Calculated properties

crystal; symmetry; measured; functional; remark; result
ZrMoN₂; Pnma; -; Boltzmann equation in the hybrid HSE06; "without scattering by electrons; metallic, and in good metals electrons carry most of the heat; the lattice part leaves out scattering by electrons, so may be too high"; "lattice thermal conductivity anisotropy ratio κ_max/κ_min at 300 K (BTE, HSE06) 1.93; lowest principal lattice thermal conductivity κ_lat at T = 300 K with the HSE06 hybrid functional 6.06 W m-1 K-1; average lattice thermal conductivity at 300 K from the Boltzmann transport equation (HSE06) 7.98 W m-1 K-1"
BaCr₂O₄; Pmmn; -; Boltzmann equation in the hybrid HSE06; without scattering by spins; "lattice thermal conductivity anisotropy ratio κ_max/κ_min at 300 K (BTE, HSE06) 2.59; lowest principal lattice thermal conductivity (LTC) at 300 K from an HSE06 phonon BTE calculation 7.86 W m-1 K-1; κl,avg (HSE06, T = 300 K) 15.73 W m-1 K-1"
ZnNi₉O₁₀; P-1; -; Boltzmann equation in the hybrid HSE06; without scattering by spins; "lattice thermal conductivity anisotropy ratio κ_max/κ_min at 300 K (BTE, HSE06) 1.14; lowest principal lattice thermal conductivity (LTC) at 300 K from an HSE06 phonon BTE calculation 18.70 W m-1 K-1; κl,avg (HSE06, T = 300 K) 20.1 W m-1 K-1"
NaZnSb; P4/nmm; thermal conductivity 1.5 W/(m K) (polycrystal, 100% dense, 295 K, less the electrons' part, total less Wiedemann-Franz part); Boltzmann equation in the hybrid HSE06; without scattering by electrons; "lattice thermal conductivity anisotropy ratio κ_max/κ_min at 300 K (BTE, HSE06) 2.34; lowest principal lattice thermal conductivity (LTC) at 300 K from an HSE06 phonon BTE calculation 0.91 W m-1 K-1; κl,avg (HSE06, T = 300 K) 1.73 W m-1 K-1"